Q: What does r²SCAN+U shifted to the HSE06 gap give for spodiosite-type Ca2ClCrO4?
A: The calculated offset of the absorption onset above the band gap is 0.27 eV, the energy at which direct absorption first reaches 10 per micrometre is 4.58 eV, the coefficient of direct absorption for 589 nm light is 0.00 per μm and the ideal solar cell efficiency for a 0.5 μm thick absorber with direct absorption only is 5.6 %.

Q: What does HSE06 give for CdSn2O5 in Cmcm?
A: The cell volume per atom is 14.0 Å³ per atom.

Q: What does r2SCAN give for B6F2O11Sr3 in P21, monoclinic?
A: The cell volume per atom is 11.0 Å³ per atom.
In experiments on it, the volume is 11.08 Å³/atom (293 K, diffraction).

Task: estimate the r2SCAN result for HfLaN2 in R-3m, rhombohedral.
Answer: free-carrier plasma frequency 5.29 eV, rms band velocity at the Fermi level 7.57 ×10⁵ m/s, electrical resistivity times electron MFP 13.8 ×10⁻¹⁶ Ω m², lowest Drude plasma frequency 4.56 eV, max. plasma freq. 5.62 eV and best-axis ρλ 12.4 ×10⁻¹⁶ Ω m²

Task: estimate the r2SCAN result for Si on Hf's site next to Ti on Hf's site in monoclinic HfO2 in P21/c (remark: some electrons of Si_Hf–Ti_Hf(-3) may be the host's own).
Answer: triple acceptor level (-2/-3) above Ev 4.44 eV

Q: What does vdW-DF-C09 give for CdPb2Se3 (10-10) in P-3m1, trigonal (d_slab = 3.6 Å)?
A: The E_vac − E_VBM is 4.40 eV.

Task: estimate the r²SCAN+rVV10 result for AgBSe2 in P-1, triclinic (temperature: 300 K).
Answer: median mean free path of heat carriers 18 nm, median group velocity vg of the heat carriers 1.4 km/s and median lifetime of heat-carrying phonons 11 ps

Q: What does r2SCAN give for CdCu2Sc3 in P4/mmm, tetragonal?
A: The 450 nm reflectance is 38 %, the 550 nm reflectance is 40 %, the 633 nm reflectance is 46 % and the 650 nm reflectance is 47 %.